[r²SCAN] In (space group P63/mmc): bulk modulus B = 42 GPa [experiment: In (I4/mmm): bulk modulus = 41.8 GPa (synchrotron powder X-ray diffraction to 56 GPa)]
[r²SCAN] CeGeSi (space group I41md): bulk modulus B = 68 GPa
[r2SCAN+U] BaZnCoF6 (space group C2/c): bulk modulus B = 66 GPa
[r²SCAN] Ti6IrPt (space group Pm-3): bulk modulus B = 170 GPa
[rVV10] LaHI2 (space group P63/mmc): bulk modulus B = 26 GPa
[r²SCAN] LaMgIn2 (space group P4/mmm): bulk modulus B = 52 GPa
[r2SCAN+rVV10] Ba7Bi2SbO2 (space group I4/mmm): bulk modulus B = 38 GPa
[MACE-MPA-0+D3(BJ) (machine-learned potential)] ordered Mg0.4Zn0.6Se0.6S0.4 (space group Cm): bulk modulus B = 62 GPa
[r²SCAN] Cs2Ru(NO)(C2O4)Cl3 (space group P-1): bulk modulus B = 14 GPa
[r²SCAN] BaZnGaGe2 (space group I-4m2): bulk modulus B = 55 GPa
[r²SCAN] Y2PtAs2 (space group Ibam): bulk modulus B = 95 GPa
[r²SCAN] Mo3Fe8Ru (space group P3m1): bulk modulus B = 189 GPa
[r²SCAN] YIrIn2 (space group Cmcm): bulk modulus B = 104 GPa
[AM05] cubic CsPbCl3 (space group Pm-3m): bulk modulus B = 22 GPa [experiment: bulk modulus = 20.5 GPa (cubic perovskite, single crystal, 323 K, adiabatic, Hill average from single-crystal elastic constants, ultrasonic pulse)]
[r²SCAN] CoRhIr2 (space group C2/m): bulk modulus B = 300 GPa
[SevenNet-l3i5 (machine-learned potential)] LaAuSi (space group P63mc) (remark: doubtful): bulk modulus B = 83 GPa
[BLYP] blue gold (AuIn2): bulk modulus B = 33 GPa
[r²SCAN] Hf3Au2Al4 (space group C2/m): bulk modulus B = 138 GPa
[r²SCAN] GaPSe2S2 (space group P21/c): bulk modulus B = 11 GPa
[r2SCAN+rVV10] AgBiSBr2 (space group Cmcm): bulk modulus B = 44 GPa
[r²SCAN] Zr4Si5Se (space group Cmcm): bulk modulus B = 130 GPa
[r²SCAN] SmFeC2 (space group Amm2): bulk modulus B = 148 GPa
[r2SCAN+rVV10] CrTiV2O10 (space group P-4m2): bulk modulus B = 63 GPa
[r2SCAN+rVV10] ordered In0.5Al0.5Se (space group C2/c): bulk modulus B = 25 GPa
[r²SCAN] Ni2CuAl (space group P4/mmm): bulk modulus B = 189 GPa
[r²SCAN] HfSiOTe3 (space group Cmmm): bulk modulus B = 44 GPa
[r²SCAN] BaPdGe2 (space group Cmcm): bulk modulus B = 67 GPa
[r2SCAN+U] Na5Fe3F14 (space group P21/c): bulk modulus B = 43 GPa
[r²SCAN] Ca6GaN5 (space group P63/mcm): bulk modulus B = 79 GPa
[r²SCAN] In31TcO31N (space group Cm): bulk modulus B = 97 GPa
[r2SCAN+rVV10] BiSc5Te4 (space group Immm): bulk modulus B = 69 GPa
[PBEsol] In7PAs4Sb2 (space group R3m): bulk modulus B = 52 GPa